* PdPt5 in C2/m: DFT (r2SCAN) unit-cell parameter a 12.13 Å, lattice constant b 2.780 Å, unit-cell edge length c 5.574 Å, theoretical density 19.63 g/cm³, nearest-neighbor distance averaged over all atoms 2.770 Å, interaxial angle β in the conventional cell 103.1 °
* RuFeCoGa in F-43m: DFT (r2SCAN) unit-cell parameter a 5.846 Å
* MgCu2-type ZrZn2: DFT (r2SCAN) unit-cell parameter a 7.357 Å; vs observed: a = 7.393 Å
* Ni2BrCl3 in P1, P1 order with 50% unlike pairs: r²SCAN+rVV10 unit-cell parameter a 3.900 Å, lattice constant b 5.416 Å, unit-cell edge length c 6.020 Å, theoretical density 4.011 g/cm³, nearest-neighbor distance averaged over all atoms 2.209 Å